crystal, symmetry, system, measured, functional, remark, result
CsFe2AuBr8, C2/m, -, -, r²SCAN+U+rVV10, -, magnetic moment per atom 0.00 μB per atom
Co3Rh, #221, -, -, r²SCAN, -, NN Co–Co separation 2.56 Å; Co–Rh nearest-neighbor distance 2.56 Å
AuLa3Pd8, #160, -, -, r²SCAN, -, average interband dielectric loss factor ε″ over the 800–2500 nm band 35
InRu3Ti4, #123, -, -, r²SCAN, -, density of states N(E) averaged over approximately EF ± 0.2 eV 0.433 states/eV per atom
FeGaMn (013), #62, -, -, r²SCAN, -, surface formation energy 1.82 J/m²
3R-tungsten disulfide, -, shear strain of +3% between the [1-100] and [11-20] directions, "WS2 (single layer, P63/mmc): hole mass 0.39 m_e (monolayer, film, 300 K, parabolic fit of ARPES bands)", r²SCAN, -, hole conductivity effective mass (directional harmonic mean) 0.707 m₀
C4H6O2S2, #2, at 4.5 GPa, "C4H6O2S2 (P-1) at ambient pressure: volume 10.92 Å³/atom (153 K, diffraction)", r²SCAN+rVV10, -, V/N 8.7 A^3/atom
CdCu2MnS4, #121, -, -, r²SCAN, -, number of electrons in occupied 3d states per Cu atom 9.6; EF-referenced center of mass of the occupied Cu 3d partial DOS -2.32 eV; number of electrons in occupied 4d states per Cd atom 10; EF-referenced center of mass of the occupied Cd 4d partial DOS -8.34 eV; number of electrons in occupied 3d states per Mn atom 5.3; EF-referenced center of mass of the occupied Mn 3d partial DOS -2.90 eV
AuAlO2, R-3m, -, -, r²SCAN shifted to the HSE06 gap, -, long-wavelength refractive index 2.65; ε∞ 7.05; refractive index at a wavelength of 589 nm 2.99; zero-frequency electronic birefringence Δn(0) 0.521; double refraction for 589 nm light 0.869; direct absorption onset at α = 1 μm⁻¹ 2.71 eV
CrRh9V2, #123, -, -, r²SCAN, -, d(log moment)/d(log volume) 2.75; bulk modulus −V(∂P/∂V) 259 GPa
wurtzite-stannite CdGeLi2S4, -, -, "band gap 3.1 eV (powder, diffuse reflectance), band gap 3.05 eV (powder, diffuse reflectance)", QSGW with the vertex, -, fundamental gap from vertex-corrected quasiparticle self-consistent GW 4.32 eV; lowest direct QP bandgap (QSGW incl. vertex correction) 4.32 eV
TmAl3C3, P63/mmc, -, -, r²SCAN, -, frequency of the strongest IR mode 534 cm-1; IR intensity of the most intense mode 5623 km/mol; sum of IR intensities 13340 km/mol; highest LO frequency of the IR-active modes 848 cm-1
C3N3Cl3, C2/c, -, -, r²SCAN+rVV10, -, electron density-of-states effective mass 5.0 m₀; 300 K effective density of conduction-band states NC 2.8e+20 cm^-3; energy offset of the second conduction band from the first 0.04 eV; hole effective mass mp* 2.3 m₀; hole density-of-states effective mass 4.5 m₀; effective density of states in the valence band at 300 K 2.4e+20 cm^-3
CoY3Zn2, #123, at 2 GPa, -, r²SCAN, -, spin polarization around the Fermi energy -7.59 %; maximum local spin moment 1.500 Bohr magnetons
O6Os2Sr (10-11), #162, 13.6 Å thick layer, -, HSE06, -, calculated Eg 0.00 eV
Ag2GeMgTe4, #121, -, -, r²SCAN+rVV10 and r²SCAN, signs depend on the cell's orientation, d14 -3.7 pC/N; d36 -4.3 pC/N